Calculated properties

crystal & symmetry & case & measured & theory & volume [Å³/atom] \\
\hline
Ba3FeSn2O9 & P-3m1, #164 & - & - & AM05 & 13.6 \\
Bi4O7 & P-1 & +2% biaxial strain in the (001) plane & unstrained Bi4O7 (P-1): volume 15.47 Å³/atom (diffraction) & GGA-PBEsol & 15.8 \\
CdCN2 & R-3m, #166 & - & volume 13.10 Å³/atom (diffraction) & PET-OMat-S (machine-learned potential) & 13.7 \\
MnPd11 & Immm, #71 & - & - & r²SCAN & 14.9 \\
Hf2NiCu3AlGa & P3m1 & at 2.5 GPa & - & vdW-DF3-opt2 & 14.4 \\
spinel ZnCr2S4 & Fd-3m & - & volume 17.72 Å³/atom (diffraction) & r²SCAN & 17.9 \\
Pt2Ag6Au & C2/m, #12 & - & - & r²SCAN & 16.7 \\
Pd7Pb & Fm-3m, #225 & - & - & r2SCAN+SOC & 15.8 \\
BaAl2Si2O8 & P-3 & - & BaAl2Si2O8 (P21/c): volume 14.35 Å³/atom (diffraction) & MS0 & 14.7 \\
Mg5Ti & Pmma, #51 & - & - & r²SCAN & 21.3 \\
AuGeAs2 & C2/m & - & - & r²SCAN & 20.2 \\
β-MnB & - & - & volume 8.59 Å³/atom (300 K, diffraction) & vdW-DF2 & 8.7 \\